First-principles data

* CaThF6 in P2_1/m: DFT-r2SCAN calculated density 6.07 g/cm³, decomposition energy (negative if stable) -22 meV atom⁻¹, cohesive energy 6.05 eV atom⁻¹
* Ba2AgFeO4 in P4/mmm: DFT-r2SCAN cell volume per atom 16.7 A^3/atom
* AlB2-type niobium diboride in P6/mmm, (11-20) biaxial strain, ε = -1%: DFT-PBE density of states within about 0.2 eV of the Fermi energy 0.345 states/eV per atom, average vF 7.989 10⁵ m/s, Drude plasma energy ħω_p averaged over directions 8.329 eV, product of resistivity and electron mean free path, averaged over directions 6.255 10⁻¹⁶ Ω m², energy difference ΔE with respect to the unstrained lattice 3.899 meV atom⁻¹, mean biaxial stress (tension positive) -6.473 GPa
* LiAu3 in I4/mmm: DFT-PBEsol lowest principal resistivity ρ_min at 300 K (phonon scattering only) 3.91 μΩ cm, maximum-to-minimum directional resistivity ratio 1.46, phonon contribution to the electrical resistivity at 77 K (Ziman formula) 0.98 μΩ cm, phonon-limited TCR at 300 K 0.35 % per K, Drude scattering time τ at 300 K 21.6 fs, PBEsol plasma energy 6.76 eV
* YAlGe in Cmcm: DFT-PBEsol square-wire resistivity ρ (w = 8 nm, T = 300 K) 31.3 μΩ cm
* AlH3 in R-3c, +2% biaxial strain in the (10-10) plane: DFT-PBEsol Hill shear modulus 46.52 GPa, Young's modulus E in the Hill approximation 95.56 GPa, energy difference ΔE with respect to the unstrained lattice 1.334 meV atom⁻¹, mean biaxial stress (tension positive) 2.362 GPa, Poisson's ratio (Hill) 0.027
* Rb13Fe4O17 in P1: DFT-HSE06 computed lowest direct bandgap 1.80 eV, calculated density 3.77 g/cm³
* Mo2CSi in P-6m2: DFT-PBEsol incompressibility 275 GPa
* L10 PdPt in P4/mmm: revPBE lowest optical phonon frequency at Γ (imaginary shown as negative) 141.6 cm⁻¹
* Rh4AlZn3 in Im-3m: WC density of states within about 0.4 eV of the Fermi energy 0.562 states/eV per atom
* antifluorite Rb2Se in Fm-3m: WC cell volume per atom 42.5 A^3/atom [lab value: volume 42.97 Å³/atom (diffraction)]
* wurtzite gallium monoarsenide, (0001) biaxial strain, ε = -0.75%: RPBE (remark: without LO-TO splitting) highest optical phonon frequency at Γ 251 cm⁻¹ [lab value: GaAs (P63mc): highest zone-centre phonon 267 cm⁻¹ (nanostructure, Raman scattering at room temperature)]